[HSE06+D3(BJ)] monoclinic C18H8N4O2 [P2_1/c], at 4 GPa (remark: without LO-TO splitting): highest Γ-point phonon frequency = 3284 cm-1
[r2SCAN] tetragonal ScPtBiO6 [P4_2nm] (remark: without LO-TO splitting): highest Γ-point phonon frequency = 723 cm-1
[MACE-MPA-0 (machine-learned potential)] tetragonal ZnTiHf [P4/nmm] (remark: without LO-TO splitting): highest Γ-point phonon frequency = 257 cm-1
[MACE-MPA-0 (machine-learned potential)] cubic BiK2IO6 [Fm-3m] (remark: without LO-TO splitting): highest Γ-point phonon frequency = 641 cm-1
[HSE06] trigonal Al3Cu2 [P-3m1] (remark: without LO-TO splitting): highest Γ-point phonon frequency = 354 cm-1
[r2SCANh] Hg5Zn7S12 [P21] (remark: without LO-TO splitting): highest Γ-point phonon frequency = 335 cm-1
[PBEsol] monoclinic V2Nb2CN3 [P2/m] (remark: without LO-TO splitting): highest Γ-point phonon frequency = 772 cm-1
[r2SCAN] Mg3Cd2O5 [R-3m] (remark: without LO-TO splitting): highest Γ-point phonon frequency = 622 cm-1
[r2SCAN+U] CsV(SO4)2 [P-3] (remark: without LO-TO splitting): highest Γ-point phonon frequency = 1270 cm-1
[r2SCAN+rVV10] Th3P4-type La3Te4 (remark: without LO-TO splitting): highest Γ-point phonon frequency = 128 cm-1
[PBEsol+U] monoclinic chromium niobate (CrNbO4) [C2/m] (remark: without LO-TO splitting): highest Γ-point phonon frequency = 884 cm-1
[PBEsol] SrSc2S4 [I422] (remark: without LO-TO splitting): highest Γ-point phonon frequency = 394 cm-1
[r2SCAN+rVV10] monoclinic Ge3F8 [P2_1/c] (remark: without LO-TO splitting): highest Γ-point phonon frequency = 650 cm-1
[r2SCAN] trigonal GaIn2PAs2 [P3m1] (remark: without LO-TO splitting): highest Γ-point phonon frequency = 321 cm-1
[HISS+SOC] monoclinic BaHBrCl [Pm] (remark: without LO-TO splitting): highest Γ-point phonon frequency = 4465 cm-1
[PET-OMAD-S (machine-learned potential)] HfCu [Pmma] (remark: doubtful; without LO-TO splitting): highest Γ-point phonon frequency = 162 cm-1
[PBEsol] CaCuP [P63/mmc] (remark: without LO-TO splitting): highest Γ-point phonon frequency = 311 cm-1
[r2SCAN] BaSm2O4 [Pnma] (remark: without LO-TO splitting): highest Γ-point phonon frequency = 566 cm-1
[r2SCAN] monoclinic MnAg2SiS3Se [Cm] (remark: without LO-TO splitting): highest Γ-point phonon frequency = 490 cm-1
[r2SCAN] tetragonal La4AsTe7 [P-4m2] (remark: without LO-TO splitting): highest Γ-point phonon frequency = 157 cm-1
[r2SCAN] rhombohedral In5N2PAs2 [R3m], biaxial ε∥ = +1.6%, (0001) plane (remark: without LO-TO splitting): highest Γ-point phonon frequency = 525 cm-1
[HSE06] cubic InCuZr [F-43m] (remark: without LO-TO splitting): highest Γ-point phonon frequency = 214 cm-1
[PET-OMat-S (machine-learned potential)] tetragonal Al8Ga4AuPtLa2 [I4/mmm] (remark: without LO-TO splitting): highest Γ-point phonon frequency = 339 cm-1
[PBEsol] orthorhombic CuAu [Pmmn] (remark: without LO-TO splitting): highest Γ-point phonon frequency = 217 cm-1
[r2SCAN] rhombohedral Ga4InP2Sb3 [R3m], at 4 GPa (remark: without LO-TO splitting): highest Γ-point phonon frequency = 377 cm-1
[HISS] tetragonal In2PtSc3 [P4/mmm] (remark: without LO-TO splitting): highest Γ-point phonon frequency = 256 cm-1
[PET-OMAD-S (machine-learned potential)] tetragonal AlBa4 [I4/m] (remark: without LO-TO splitting): highest Γ-point phonon frequency = 182 cm-1
[PBEsol] HfCuSn [P63mc], -1% uniaxial strain along [1-100] (remark: without LO-TO splitting): highest Γ-point phonon frequency = 220 cm-1
[r2SCAN] tetragonal MnCu2GeS4 [I-42m] (remark: without LO-TO splitting): highest Γ-point phonon frequency = 368 cm-1 [experiment: MnCu2GeS4 (Pmn21): highest zone-centre phonon 408 cm⁻¹ (Raman)]
[Stillinger-Weber (force field)] monoclinic Zn2HgSSe2 [Cm] (remark: without LO-TO splitting): highest Γ-point phonon frequency = 431 cm-1
[rVV10] triclinic C6H16Al2Cl4N2 [P-1], at 1.5 GPa (remark: without LO-TO splitting): highest Γ-point phonon frequency = 3063 cm-1
[PET-OMat-S (machine-learned potential)] hexagonal lead telluride (PbTe) [P6_3/mmc] (remark: without LO-TO splitting): highest Γ-point phonon frequency = 100 cm-1 [experiment: PbTe (Fm-3m): highest zone-centre phonon 31.7 cm⁻¹ (a transverse optical mode, at 300 K)]